* cubic Laves phase Al2Y: PBE+SOC computed E_gap 0.00 eV; vs measured: band gap = 0 eV (a metal, no gap)
* HgBeGeSe4 [I-4]: DFT (r2SCAN) electronic dielectric constant supplied to AMSET 8.2, deformation potential E_def of the valence band 2.1 eV, peak p-type ZT at room temperature with an assumed lattice thermal conductivity 0.13, μh (AMSET, 300 K, second-best axis) 63 cm²/Vs, POP share of the total hole scattering rate at room temperature (pure crystal) 96 %, AMSET electrical conductivity at room temperature for a hole concentration of 10¹⁹ cm⁻³ 125 S/cm
* BiLiI4 [P2/c, No. 13]: r2SCAN+rVV10 minimum directional electron effective mass 0.27 mₑ, electron effective mass in the heaviest direction 4.98 mₑ, electron DOS mass 1.78 mₑ, vertical energy gap from the conduction band edge to the next band up 0.06 eV, smallest splitting between the lowest and next conduction bands near the conduction band minimum 0.03 eV, lowest hole effective mass in any crystal direction 0.87 mₑ
* Y3H4Cl2 [P-3m1]: DFT (PBE) magnetic moment per atom 0.00 μB/atom
* cubic Na3SbSe4, +1.5% biaxial strain in the (001) plane: revPBE strain energy Es 1.147 meV atom⁻¹, mean in-plane stress (negative in compression) 0.411 GPa
* zinc-blende GaAs [F-43m, No. 216], +2.4% uniaxial strain along [110], other dimensions held: HSE06@PBE computed E_gap 0.95 eV; vs measured: unstrained GaAs (zincblende, F-43m): band gap = 1.43 eV
* GaAlSbBi(11-20) slab [R3m, No. 160], 4.5 Å film: MACE-MPA-0 (machine-learned potential) γ_surf 0.37 J/m²
* Ge2TeI2 [R-3m, No. 166]: r2SCAN+rVV10 magnetic moment per atom 0.00 μB/atom
* CaAl2Si2-type Cd2BaAs2 [P-3m1, No. 164]: DFT (PBEsol) elastic stiffness constant C33 85.32 GPa, elastic stiffness constant C44 24.11 GPa, ν (Hill average) 0.266, longitudinal wave velocity of the polycrystalline aggregate 3.752 km/s, isotropic aggregate VS 2.120 km/s, Debye temperature from elastic constants 234.8 K
* RhHg2 [I4/mmm]: DFT (r2SCAN) density 14.83 g/cm^3, energy relative to the most stable decomposition products 202 meV atom⁻¹, energy of cohesion 1.98 eV/atom, DOS at EF 0.37 per eV per atom
* RaSbO3 [Fm-3m, No. 225]: hybrid DFT (HSE06) computed Eg (direct) 2.70 eV
* ThP2O6F2 [P2_1/c, No. 14]: r2SCAN+rVV10 bulk modulus 37 GPa
* Ga2AlP2Sb [I-4m2]: DFT (PBEsol) enthalpy of formation -0.31 eV/atom
* anti-CdI2-type Ta2C: DFT (PBEsol) volume per atom 13.6 Å^3/atom; vs measured: volume = 13.77 Å³/atom (293 K, diffraction)
* ThBeB2O6 [Pca2_1, No. 29]: DFT (r2SCAN) static dielectric constant ε0 23.8
* Cr2Ta4O13 [C2/m]: DFT (PBE) enthalpy of formation -2.52 eV/atom